Calculated properties

Q: What does r2SCAN give for Zn4Rh3Mg in P4/mmm?
A: The principal EFG component Vzz at the Mg site is 0.25 ×10²¹ V/m², the EFG asymmetry parameter η at the Mg site is 0.00, the Mg quadrupolar coupling constant CQ (absolute value) is 1.19 MHz, the highest pure quadrupole resonance frequency of magnesium is 0.357 MHz, the principal EFG component Vzz at the Zn site is -2.45 ×10²¹ V/m² and the EFG asymmetry parameter η at the Zn site is 0.82.

Q: What does PBEsol give for Cd2GeO4 in C2/m (remark: doubtful: two programs disagree under PBEsol; without LO-TO splitting)?
A: The maximum zone-center phonon frequency (no LO-TO splitting) is 669 cm⁻¹.

Task: estimate the r2SCAN+rVV10 result for Na5LiC6O12 in P-1.
Answer: ΔHf -1.68 eV atom⁻¹

Q: What does r2SCAN shifted to the HSE06 gap give for AlAgO2 in R3m?
A: The optical absorption edge at 1 μm⁻¹ (direct transitions only) is 3.24 eV, the calculated onset–gap separation (E_onset − E_gap) is 0.69 eV, the optical absorption edge at 10 μm⁻¹ (direct transitions only) is 4.06 eV, the 589 nm absorption coefficient due to k-conserving transitions is 0.00 per μm and the ideal solar cell efficiency η (thickness L = 0.5 μm, direct absorption) is 1.8 %.

Q: What does r2SCAN+rVV10 give for InYS3 in P21/m (temp. 300 K)?
A: The size of cubic forces relative to harmonic forces in per cent for classical thermal motion is 19, the four-phonon share of heat-carrying phonon scattering in per cent is 31 and the wave-like tunneling share of κL in percent is 9.

Task: estimate the r2SCAN+rVV10 result for U2YRb3Te6 in C2/m.
Answer: width of the fully spin-polarized energy window below the VBM 1.43 eV and spin splitting between the conduction band edges 0.29 eV

Task: estimate the r2SCAN result for L12 Pt3Lu in Pm-3m.
Answer: calculated energy gap 0.00 eV

Q: What does PBEsol give for Cd2SiTe4 in I-42m?
A: The lowest Γ-point phonon frequency excluding acoustic modes (imaginary reported as negative) is 43.07 cm⁻¹, the mean high-frequency relative permittivity is 8.785, the directionally averaged long-wavelength refractive index is 2.964 and the extraordinary minus ordinary refractive index is -0.021.

Task: estimate the r2SCAN+rVV10 with HSE06 band edges result for Pt (111)/fluorite-type BaF2 (110).
Answer: Schottky barrier to the conduction band 5.13 eV

Q: What does r2SCAN give for SrCuW2O8 in P-1?
A: The average volume per atom is 13.6 Å3/atom.

Q: What does r2SCAN give for Ge4SiO4TeSe5 in C2?
A: The ΔHf is -1.07 eV atom⁻¹.

Task: estimate the r2SCAN result for AlMgLa2O6 in R-3.
Answer: optical reflectivity R at 450 nm 7 %, optical reflectivity R at 550 nm 4 %, optical reflectivity R at 633 nm 5 % and optical reflectivity R at 650 nm 5 %

Q: What does r2SCAN+rVV10 shifted to the HSE06 gap give for CdCu2SiTe2Se2 in Fmm2?
A: The calculated onset–gap separation (E_onset − E_gap) is 0.13 eV, the optical absorption edge at 10 μm⁻¹ (direct transitions only) is 2.38 eV, the 589 nm absorption coefficient due to k-conserving transitions is 7.3 per μm and the ideal solar cell efficiency η (thickness L = 0.5 μm, direct absorption) is 29.6 %.

Task: estimate the r2SCAN+D3(BJ) result for SiO2 in C2221 (ε_[001] = +4.5%, uniaxial) (remark: doubtful: the cell's symmetry or starting geometry may have kept it from a lower structure; without LO-TO splitting).
Answer: maximum zone-center phonon frequency (no LO-TO splitting) 1267 cm⁻¹
In the lab, unstrained SiO2 (P42/mnm) shows a highest zone-centre phonon of 966.2 cm⁻¹ (Raman).

Q: What does r2SCAN+rVV10 give for EuCeLiSe3 in Cmcm?
A: The avg. Bader vol. (Li) is 3.4 Å3, the avg. Bader vol. (Ce) is 21.0 Å3, the avg. Bader vol. (Eu) is 21.6 Å3 and the avg. Bader vol. (Se) is 36.2 Å3.

Task: estimate the GFN1-xTB (tight binding) result for ordered Ge0.625Si0.375 in P-43m.
Answer: lowest Γ-point phonon frequency excluding acoustic modes (imaginary reported as negative) 69.84 cm⁻¹